formula	symmetry	case	functional	result	measured
Li4 O4 W1	No. 87	-0.5% uniaxial strain along [100]	PET-OMat-S (machine-learned potential)	atomic volume 10.7 Å3/atom	-
Ba1 O6 Pb1 Zr2	No. 38	-	HSE06, of the electrons alone, at long wavelengths	optical birefringence 0.024; refraction index 2.160	-
As4 Fe3 Mn1	No. 6	-	DFT (r2SCAN)	theoretical density 7.37 g/cm³; energy above the convex hull of competing phases 38 meV atom⁻¹; cohesion energy 3.74 eV atom⁻¹; DOS at EF 0.29 per eV per atom	-
hcp yttrium	-	-	DFT (r2SCAN)	atomic volume 33.4 Å3/atom	volume 33.18 Å³/atom (diffraction)